Computed values

With DFT (PBEsol), we obtain for Zn2CaAs2 (#164) a lowest optical phonon at the zone centre (negative if imaginary) of 60.96 cm⁻¹, a mean linear thermal expansion coefficient at 300 K of 14.11 10⁻⁶/K, a thermal expansion coefficient across the c axis at 300 K of 11.82 10⁻⁶/K, a thermal expansion coefficient along the c axis at 300 K of 18.68 10⁻⁶/K, a mean Grüneisen parameter at 300 K of 1.402 and a heat capacity at constant pressure at 300 K of 121.00 J/(mol K). With DFT (PBEsol), we obtain for cubic Ti3Sb a lowest optical phonon at the zone centre (negative if imaginary) of 97.10 cm⁻¹, a mean linear thermal expansion coefficient at 300 K of 9.560 10⁻⁶/K, a mean Grüneisen parameter at 300 K of 1.562, a heat capacity at constant pressure at 300 K of 99.52 J/(mol K) and an entropy at 298.15 K of 131.00 J/(mol K). With DFT-LDA, we obtain for HgF2 (Fm-3m) a lowest optical phonon at the zone centre (negative if imaginary) of 207.5 cm⁻¹, a mean linear thermal expansion coefficient at 300 K of 19.12 10⁻⁶/K, a mean Grüneisen parameter at 300 K of 2.461, a heat capacity at constant pressure at 300 K of 71.52 J/(mol K) and an entropy at 298.15 K of 97.56 J/(mol K). Calculations on AlAg (#164) with PET-OMAD-S (machine-learned potential) yield a lowest optical phonon at the zone centre (negative if imaginary) of 50.10 cm⁻¹, a mean linear thermal expansion coefficient at 300 K of 21.02 10⁻⁶/K, a thermal expansion coefficient across the c axis at 300 K of 38.02 10⁻⁶/K, a thermal expansion coefficient along the c axis at 300 K of -12.98 10⁻⁶/K, a mean Grüneisen parameter at 300 K of 2.588 and a heat capacity at constant pressure at 300 K of 49.44 J/(mol K). Calculations on antifluorite dilithium oxide (Li2O) with DFT (PBEsol) yield a lowest optical phonon at the zone centre (negative if imaginary) of 450.5 cm⁻¹, a mean linear thermal expansion coefficient at 300 K of 19.27 10⁻⁶/K, a mean Grüneisen parameter at 300 K of 1.362, a heat capacity at constant pressure at 300 K of 53.40 J/(mol K) and an entropy at 298.15 K of 36.42 J/(mol K). In the lab, Li2O (Fm-3m) shows a linear thermal expansion coefficient of 33.6 10⁻⁶/K (298 to 1273 K), a heat capacity of 54.09 J/(mol K) (298.15 K, evaluated compilation) and a standard entropy of 37.93 J/(mol K) (298 K). With DFT (PBEsol), we obtain for TlSbTe2 (R-3m) a lowest optical phonon at the zone centre (negative if imaginary) of 51.71 cm⁻¹, a mean linear thermal expansion coefficient at 300 K of 20.01 10⁻⁶/K, a mean Grüneisen parameter at 300 K of 1.725, a heat capacity at constant pressure at 300 K of 101.56 J/(mol K) and an entropy at 298.15 K of 210.88 J/(mol K). With PET-OMAD-S (machine-learned potential), we obtain for CuSe2 (Pa-3) a lowest optical phonon at the zone centre (negative if imaginary) of 70.89 cm⁻¹, a mean linear thermal expansion coefficient at 300 K of 12.47 10⁻⁶/K, a mean Grüneisen parameter at 300 K of 1.318, a heat capacity at constant pressure at 300 K of 73.23 J/(mol K) and an entropy at 298.15 K of 118.02 J/(mol K). Calculations on ZrTa2C3 (Immm) with PET-OMAD-S (machine-learned potential) yield a lowest optical phonon at the zone centre (negative if imaginary) of 119.7 cm⁻¹, a mean linear thermal expansion coefficient at 300 K of 5.573 10⁻⁶/K, a mean Grüneisen parameter at 300 K of 1.734, a heat capacity at constant pressure at 300 K of 111.18 J/(mol K) and an entropy at 298.15 K of 120.42 J/(mol K). With PET-OMAD-S (machine-learned potential), we obtain for monoclinic indium orthotantalate (InTaO4) a lowest optical phonon at the zone centre (negative if imaginary) of 104.8 cm⁻¹, a mean linear thermal expansion coefficient at 300 K of 3.651 10⁻⁶/K, a mean Grüneisen parameter at 300 K of 0.732, a heat capacity at constant pressure at 300 K of 115.02 J/(mol K) and an entropy at 298.15 K of 118.68 J/(mol K). Calculations on alpha-cristobalite silicon(IV) oxide (SiO2) (at a pressure of 3 GPa) with PET-OMAD-S (machine-learned potential) yield a lowest optical phonon at the zone centre (negative if imaginary) of 70.25 cm⁻¹, a mean linear thermal expansion coefficient at 300 K of 19.05 10⁻⁶/K, a mean Grüneisen parameter at 300 K of 0.771, a heat capacity at constant pressure at 300 K of 45.36 J/(mol K) and an entropy at 298.15 K of 43.14 J/(mol K). In the lab, SiO2 (low cristobalite, P41212) at ambient pressure shows a heat capacity of 45 J/(mol K) (298 K). In the lab, SiO2 (α-cristobalite, P41212) at ambient pressure shows a linear thermal expansion coefficient of 12.5 10⁻⁶/K (293 to 373 K) and a standard entropy of 10.19 cal/(mol K) (298 K). In the lab, SiO2 (α-quartz, P3121) at ambient pressure shows a Grüneisen parameter of 0.67 (293 K). Calculations on ferroelectric lithium metaniobate (LiNbO3) (#161) (at a pressure of 8 GPa) with PET-OMAD-S (machine-learned potential) yield a lowest optical phonon at the zone centre (negative if imaginary) of 140.2 cm⁻¹, a mean linear thermal expansion coefficient at 300 K of 6.971 10⁻⁶/K, a mean Grüneisen parameter at 300 K of 1.007, a heat capacity at constant pressure at 300 K of 92.85 J/(mol K) and an entropy at 298.15 K of 81.70 J/(mol K). Measurements on LiNbO3 (R3c) at ambient pressure find a linear thermal expansion coefficient of 10 10⁻⁶/K (273 to 673 K, mean linear coefficient). Measurements on LiNbO3 (hexagonal, R3c) at ambient pressure find a standard entropy of 85.4 J/(mol K) (298 K). Measurements on LiNbO3 (trigonal, R3c) at ambient pressure find a heat capacity of 88.5 J/(mol K) (298 K). Calculations on Li2PdGa (F-43m) with PET-OMAD-S (machine-learned potential) yield a lowest optical phonon at the zone centre (negative if imaginary) of 158.0 cm⁻¹, a mean linear thermal expansion coefficient at 300 K of 19.20 10⁻⁶/K, a mean Grüneisen parameter at 300 K of 1.561, a heat capacity at constant pressure at 300 K of 90.20 J/(mol K) and an entropy at 298.15 K of 112.68 J/(mol K). Calculations on InAl3P4 (P-4m2) with PET-OMAD-S (machine-learned potential) yield a lowest optical phonon at the zone centre (negative if imaginary) of 69.12 cm⁻¹, a mean linear thermal expansion coefficient at 300 K of 3.220 10⁻⁶/K, a mean Grüneisen parameter at 300 K of 0.460, a heat capacity at constant pressure at 300 K of 170.24 J/(mol K) and an entropy at 298.15 K of 194.96 J/(mol K). Calculations on Mg2Si (Fm-3m) with PET-OMAD-S (machine-learned potential) yield a lowest optical phonon at the zone centre (negative if imaginary) of 256.1 cm⁻¹, a mean linear thermal expansion coefficient at 300 K of 13.54 10⁻⁶/K, a mean Grüneisen parameter at 300 K of 1.193, a heat capacity at constant pressure at 300 K of 68.58 J/(mol K) and an entropy at 298.15 K of 77.22 J/(mol K). In experiments on Mg2Si (Fm-3m), the linear thermal expansion coefficient is 14.8 10⁻⁶/K (CaF2 type), the Grüneisen parameter is 1.17 (polycrystal, 295 K, macroscopic value from thermal expansion and calorimetry), the heat capacity is 67.9 J/(mol K) (298 K) and the standard entropy is 18 cal/(mol K) (298 K). With PET-OMAD-S (machine-learned potential), we obtain for ordered ZnSe0.5Te0.5 (#160) a lowest optical phonon at the zone centre (negative if imaginary) of 43.50 cm⁻¹, a mean linear thermal expansion coefficient at 300 K of 8.939 10⁻⁶/K, a thermal expansion coefficient across the c axis at 300 K of 5.471 10⁻⁶/K, a thermal expansion coefficient along the c axis at 300 K of 15.88 10⁻⁶/K, a mean Grüneisen parameter at 300 K of 0.926 and a heat capacity at constant pressure at 300 K of 48.12 J/(mol K). Calculations on double perovskite ScNaCs2F6 with DFT (PBEsol) yield a lowest optical phonon at the zone centre (negative if imaginary) of 74.37 cm⁻¹, a mean linear thermal expansion coefficient at 300 K of 30.47 10⁻⁶/K, a mean Grüneisen parameter at 300 K of 1.649, a heat capacity at constant pressure at 300 K of 235.8 J/(mol K) and an entropy at 298.15 K of 319.7 J/(mol K). With PET-OMAD-S (machine-learned potential), we obtain for Al2GaInP4 (#111) a lowest optical phonon at the zone centre (negative if imaginary) of 67.87 cm⁻¹, a mean linear thermal expansion coefficient at 300 K of 3.467 10⁻⁶/K, a mean Grüneisen parameter at 300 K of 0.481, a heat capacity at constant pressure at 300 K of 172.80 J/(mol K) and an entropy at 298.15 K of 208.32 J/(mol K). With DFT (PBEsol), we obtain for ZrTi2C3 (#139) a lowest optical phonon at the zone centre (negative if imaginary) of 206.7 cm⁻¹, a mean linear thermal expansion coefficient at 300 K of 5.931 10⁻⁶/K, a mean Grüneisen parameter at 300 K of 1.606, a heat capacity at constant pressure at 300 K of 109.26 J/(mol K) and an entropy at 298.15 K of 87.66 J/(mol K). With PET-OMAD-S (machine-learned potential), we obtain for In2AlAs3 (I-4m2) a lowest optical phonon at the zone centre (negative if imaginary) of 49.68 cm⁻¹, a mean linear thermal expansion coefficient at 300 K of 6.220 10⁻⁶/K, a mean Grüneisen parameter at 300 K of 0.730, a heat capacity at constant pressure at 300 K of 140.46 J/(mol K) and an entropy at 298.15 K of 215.10 J/(mol K). Calculations on LuTlS2 (#166) with DFT (PBEsol) yield a lowest optical phonon at the zone centre (negative if imaginary) of 43.35 cm⁻¹, a mean linear thermal expansion coefficient at 300 K of 16.89 10⁻⁶/K, a thermal expansion coefficient across the c axis at 300 K of 11.90 10⁻⁶/K, a thermal expansion coefficient along the c axis at 300 K of 26.86 10⁻⁶/K, a mean Grüneisen parameter at 300 K of 1.659 and a heat capacity at constant pressure at 300 K of 96.96 J/(mol K). With DFT (PBEsol), we obtain for AlBaGeH (#156) a lowest optical phonon at the zone centre (negative if imaginary) of 106.6 cm⁻¹, a mean linear thermal expansion coefficient at 300 K of 12.54 10⁻⁶/K, a thermal expansion coefficient across the c axis at 300 K of 8.613 10⁻⁶/K, a thermal expansion coefficient along the c axis at 300 K of 20.38 10⁻⁶/K, a mean Grüneisen parameter at 300 K of 1.181 and a heat capacity at constant pressure at 300 K of 76.56 J/(mol K). Calculations on YTlS2 (#166) with PET-OMAD-S (machine-learned potential) yield a lowest optical phonon at the zone centre (negative if imaginary) of 48.36 cm⁻¹, a mean linear thermal expansion coefficient at 300 K of 22.28 10⁻⁶/K, a thermal expansion coefficient across the c axis at 300 K of 7.772 10⁻⁶/K, a thermal expansion coefficient along the c axis at 300 K of 51.28 10⁻⁶/K, a mean Grüneisen parameter at 300 K of 2.127 and a heat capacity at constant pressure at 300 K of 98.60 J/(mol K). With DFT (PBEsol), we obtain for hexagonal tantalum diboride (TaB2) (at a pressure of 9 GPa) a lowest optical phonon at the zone centre (negative if imaginary) of 434.6 cm⁻¹, a mean linear thermal expansion coefficient at 300 K of 5.234 10⁻⁶/K, a thermal expansion coefficient across the c axis at 300 K of 2.860 10⁻⁶/K, a thermal expansion coefficient along the c axis at 300 K of 9.984 10⁻⁶/K, a mean Grüneisen parameter at 300 K of 1.825 and a heat capacity at constant pressure at 300 K of 49.02 J/(mol K). As measured, TaB2 (AlB2 type, P6/mmm) at ambient pressure has a heat capacity of 48.12 J/(mol K). As measured, TaB2 (P6/mmm) at ambient pressure has a linear thermal expansion coefficient of 8.4 10⁻⁶/K (293 to 1923 K), a linear thermal expansion coefficient of 5.85 10⁻⁶/K (polycrystal, in the basal plane, 298 to 1023 K, high-temperature X-ray diffraction) and a linear thermal expansion coefficient of 7.14 10⁻⁶/K (polycrystal, along c, 298 to 1023 K, high-temperature X-ray diffraction). Calculations on matlockite (PbFCl) (P4/nmm) with DFT (PBEsol) yield a lowest optical phonon at the zone centre (negative if imaginary) of 45.25 cm⁻¹, a mean linear thermal expansion coefficient at 300 K of 28.67 10⁻⁶/K, a thermal expansion coefficient across the c axis at 300 K of 30.45 10⁻⁶/K, a thermal expansion coefficient along the c axis at 300 K of 25.11 10⁻⁶/K, a mean Grüneisen parameter at 300 K of 2.456 and a heat capacity at constant pressure at 300 K of 75.99 J/(mol K).